formula; symmetry; system; method; remark; result; experiment
Nb2CS2; R-3m; -; r²SCAN+rVV10; -; cell volume per atom 15.9 Å3/atom; volume = 15.76 Å³/atom (diffraction)
orthorhombic magnesium silicon nitride; Pna2₁, #33; -; DFT (r2SCAN); -; electronic contribution to the dielectric constant from r2SCAN 4.08; -
AlIn₃; Pm-3m, #221; -; DFT (PBEsol); -; "D_calc 6.545 g cm⁻³; mean distance to the closest neighbouring atom 3.218 Å; lattice constant a 4.551 Å; ⟨d⟩ from the In site to its 12 NNs 3.218 Å"; -
CdInS₂Cl; P3m1, #156; ISPIN = 1; rev-vdW-DF2; -; calculated smallest direct gap 1.51 eV; -
Nb₇B₂C₆; P-3m1, #164; -; DFT (r2SCAN); -; magnetization M 0.00 μB/atom; -
cubic BAs; F-43m; at 9 GPa; PBE0@PBE; -; calculated energy gap 2.39 eV; BAs (cubic (zinc blende), F-43m) at ambient pressure: band gap = 1.82 eV (single crystal, 300 K, UV-visible absorption)
Al₄Te₂SeS; P3m1, #156; -; HSE06@PBE; -; calculated energy gap 1.50 eV; -
double perovskite caesium sodium bismuth chloride; -; -; DFT (r2SCAN); -; "D_calc 3.67 g cm⁻³; formation energy with respect to competing phases -11 meV per atom; E_coh 3.13 eV per atom"; -
Ba₂Cu₂ThSe₅; C2/m, #12; -; r²SCAN+rVV10; -; cell volume per atom 26.3 Å3/atom; -
layered LiRhO₂; -; -; PET-OMAD-S (machine-learned potential); -; cell volume per atom 9.3 Å3/atom; -
VMoC; I-4m2, #119; -; DFT (PBEsol); doubtful; c-axis unscreened plasma energy 2.191 eV; -
TaMoPt4Si6; Pm; -; DFT (PBE); -; density of electronic states g(E) within roughly 0.4 eV on either side of the Fermi level 0.237 states/eV per atom; -
LuMnC₂; Pnma, #62; -; DFT (r2SCAN); -; "D_calc 9.37 g cm⁻³; formation energy with respect to competing phases 177 meV per atom; E_coh 5.87 eV per atom; DOS(EF) 0.39 per eV per atom"; -
Pb3BiCuSnTe6; P63; -; DFT (PBEsol); -; cell volume per atom 32.3 Å3/atom; -
NaInO2; R-3m; -; hybrid DFT (HSE06); -; "calculated smallest direct gap 3.68 eV; D_calc 5.69 g cm⁻³; formation energy with respect to competing phases -155 meV per atom"; optical gap = 3.85 eV (from a Tauc plot, at an unstated temperature, by diffuse reflectance, on a powder)
Cu₂FeCrS₄; I-4, #82; -; DFT (r2SCAN); -; magnetization M 0.25 μB/atom; -